Calculated properties

In the lab, V2Zr (Fd-3m) shows a Debye temperature of 230 K (from the room-temperature elastic constants, on a polycrystal). PBE+D3 gives C15 V2Zr (Fd-3m) a longitudinal elastic wave velocity of 5.06 km s⁻¹, a transverse sound velocity of 1.50 km s⁻¹ and a Debye characteristic temperature of 202 K.
When Ni2SnZr (Fm-3m) is measured, the Debye temperature is 318 K (Heusler). r²SCAN+D4 predicts that Ni2SnZr (Fm-3m) has a longitudinal elastic wave velocity of 5.18 km s⁻¹, a transverse sound velocity of 2.50 km s⁻¹ and a Debye characteristic temperature of 334 K.
PBE+D3 gives As2LiSn2 (R-3m) a longitudinal elastic wave velocity of 3.63 km s⁻¹, a transverse sound velocity of 2.07 km s⁻¹ and a Debye characteristic temperature of 240 K.
Experiment gives BaMn2Sb2 (I4/mmm) a Debye temperature of 207 K (tetragonal ThCr2Si2-type, calorimetric, PPMS calorimetry). LAK predicts that BaMn2Sb2 (I4/mmm) has a longitudinal elastic wave velocity of 3.30 km s⁻¹, a transverse sound velocity of 1.81 km s⁻¹ and a Debye characteristic temperature of 189 K.
In experiments on AlP (F-43m), the Debye temperature is 687 K (300 K). RPBE gives cubic aluminum phosphide a longitudinal elastic wave velocity of 7.91 km s⁻¹, a transverse sound velocity of 4.55 km s⁻¹ and a Debye characteristic temperature of 539 K.
As measured, I (Cmce) has a Debye temperature of 105 K (calorimetric, fit at T near theta/2). r2SCAN meta-GGA predicts that orthorhombic iodine has a longitudinal elastic wave velocity of 1.92 km s⁻¹ and a Debye characteristic temperature of 93.1 K.
In experiments on ReB2 (P63/mmc), the Debye temperature is 738 K (polycrystal, 300 K, from elastic constants, resonant ultrasound spectroscopy). r2SCAN meta-GGA gives hexagonal ReB2 (P63/mmc) a longitudinal elastic wave velocity of 7.66 km s⁻¹, a transverse sound velocity of 4.79 km s⁻¹ and a Debye characteristic temperature of 749 K.
PBE+D3 gives trirutile-type nickel tantalate a longitudinal elastic wave velocity of 6.09 km s⁻¹, a transverse sound velocity of 3.20 km s⁻¹ and a Debye characteristic temperature of 463 K.